* GaAl3N4 (I-42m): PBEsol V/N 10.7 A^3/atom
* AlB2-type MgB2 (P6/mmm), -1.6% uniaxial strain along [0001]: r2SCAN DOS near EF (about ±0.2 eV) 0.217 states/eV per atom, Fermi-surface average of vF 8.813 10⁵ m/s, direction-averaged Drude plasma frequency 7.182 eV, free-carrier plasma energy in the ab plane 7.203 eV, Drude plasma energy ħω_p along the c axis 7.140 eV, orientationally averaged ρλ figure of merit 9.196 10⁻¹⁶ Ω m²; vs experiment: MgB2 (P6/mmm): plasma energy = 6.3 eV (roughly, along c, from the spectral weight below 1.7 eV, at room temperature, by ellipsometry and reflectivity, on a single crystal); unstrained MgB2 (P6/mmm): plasma energy = 6.3 eV (in the basal plane, 295 K, ellipsometry and reflectivity)
* KPdPb (P4/nmm, no. 129): r2SCAN V/N 30.9 A^3/atom
* CsCl-type FeSi: PBE volumetric mass density 6.64 g/cm³, energy of cohesion 5.22 eV/atom, density of states at the Fermi level 0.18 per eV per atom; vs experiment: FeSi (P213): density = 6.17 g/cm³
* MgBe(SO₄)₂ (P4̄, no. 81): r2SCAN heat of formation -2.00 eV/atom
* CePt₂Si₂ (P4/nmm, no. 129): r2SCAN calculated E_gap 0.00 eV; vs experiment: band gap = 0 eV (CaBe2Ge2 type, a metal, no gap)
* KBa₂CrTe₅ (Amm2, no. 38): r²SCAN+rVV10 volumetric mass density 5.60 g/cm³, energy relative to competing phases 41 meV atom⁻¹, energy of cohesion 3.67 eV/atom, density of states at the Fermi level 0.23 per eV per atom
* V₃Ni₃BeSi₂ (P6̄2m, no. 189): r2SCAN volumetric mass density 6.27 g/cm³, energy relative to competing phases 88 meV atom⁻¹, energy of cohesion 5.02 eV/atom, density of states at the Fermi level 0.65 per eV per atom
* ScPO4 (I-4), +2.4% biaxial strain in the (001) plane: HSEsol calculated E_gap 6.66 eV; vs experiment: unstrained ScPO4 (I41/amd): optical gap = 7.5 eV (powder, exciton peak in VUV luminescence excitation spectrum)
* SnSe₂ (P4₂/nmc, no. 137): r²SCAN+rVV10 magnetic moment 0.00 μB/atom
* CaCu₂Si₂ (I4/mmm, no. 139): PBEsol bulk resistivity at room temperature 8.4 μΩ·cm
* Co2As2O5 (C2): r²SCAN+U maximum local moment m_max 2.48 μ_B, μ0M 0.00 T, E(lowest non-FM order) − E(FM) -32 meV per magnetic atom
* YCo₃Ni₂ (P6/mmm, no. 191), double counting: fixed, kelvin: 600: PBEsol+DMFT at 600 K with a fixed double counting, paramagnetic band gap of the paramagnetic state from DMFT 0.0 eV, mass enhancement m*/m from DFT+DMFT 2.1, γ_DMFT per f.u. 75.3 mJ/(mol K²), maximum single-axis long-lived local moment of the paramagnetic phase from DMFT 0.7 μ_B, maximum instantaneous local moment along a single axis (DMFT) 1.59 μ_B
* Zr₅CN₄ (R3̄m, no. 166): LDA DOS near EF (about ±0.4 eV) 0.299 states/eV per atom
* Ta₃SI₇ (P6₃mc, no. 186): r2SCAN ε_elec from r2SCAN 7.60
* Na3Li2BO4 (C2/c): PBE volumetric mass density 2.51 g/cm³, energy relative to competing phases 150 meV atom⁻¹, energy of cohesion 4.30 eV/atom
* U₃ZrSb₅ (P6₃/mcm, no. 193): r²SCAN+rVV10 maximum local moment m_max 2.52 μ_B, μ0M 0.40 T, abs(P(EF)) 72 %, E(lowest non-FM order) − E(FM) 7 meV per magnetic atom
* BeB2O4 (Cmc21): HSE06 calculated E_gap 9.84 eV
* hexagonal Pd₂Si: PBEsol DOS near EF (about ±0.2 eV) 0.224 states/eV per atom
* SnSi₃S₈ (I4̄, no. 82): r²SCAN+rVV10 volumetric mass density 2.61 g/cm³, energy of cohesion 4.20 eV/atom
* RaCaPb₂F₈ (I4̄m2, no. 119): PBEsol, harmonic PBEsol frequency of the lowest zone-center optical mode (imaginary given as negative) 59 cm⁻¹, highest zone-centre vibrational frequency in PBEsol neglecting LO–TO splitting 337 cm⁻¹, lowest phonon frequency at cell-doubling q-points (PBEsol, negative if imaginary) 30 cm⁻¹, PBEsol highest phonon frequency ω_max 354 cm⁻¹, mean vibrational frequency calculated with the PBEsol functional 174 cm⁻¹, PBEsol zero-point energy 32.3 meV atom⁻¹
* TiWN (P4/nmm, no. 129): LAK DOS near EF (about ±0.2 eV) 0.809 states/eV per atom
* NaPO₃ (P2₁, no. 4): r²SCAN+rVV10 V/N 12.5 A^3/atom; vs experiment: NaPO3 (P21/c): volume = 13.00 Å³/atom (diffraction)
* TlPb₂Cl₇ (C2/m, no. 12), (110) surface plane: r²SCAN+rVV10 (remark: perhaps lowered by a distortion) surface energy γ 0.22 J m⁻²
* ScAlN2 (P4/nmm): RPBE V/N 10.4 A^3/atom
* VFeP (F4̄3m, no. 216): PBEsol Voigt-Reuss-Hill Poisson ratio ν_VRH 0.283, longitudinal sound velocity vl (polycrystalline) 7.968 km/s, transverse sound velocity vt of the polycrystalline aggregate 4.380 km/s, Debye temperature from elastic constants 629.9 K
* CrB₃O₆ (P6₃/m, no. 176): r²SCAN+U calculated direct band gap 3.89 eV
* K₅Sc₃Mo₂S₁₀ (C2/m, no. 12): r2SCAN heat of formation -1.62 eV/atom
* B₂NP (Cm, no. 8): PET-OMat-S+D3(BJ) (machine-learned potential) (remark: without LO-TO splitting) ω_max(Γ) 1071 cm⁻¹
* Mo₂GeSi (Fm3̄m, no. 225): SevenNet-0 (machine-learned potential) heat of formation -0.38 eV/atom
* NpCoSi₂ (Cmcm, no. 63): PBE V/N 16.0 A^3/atom
* antifluorite Li2S (Fm-3m), at 5 GPa: GW (G0W0 from PBE) calculated E_gap 4.90 eV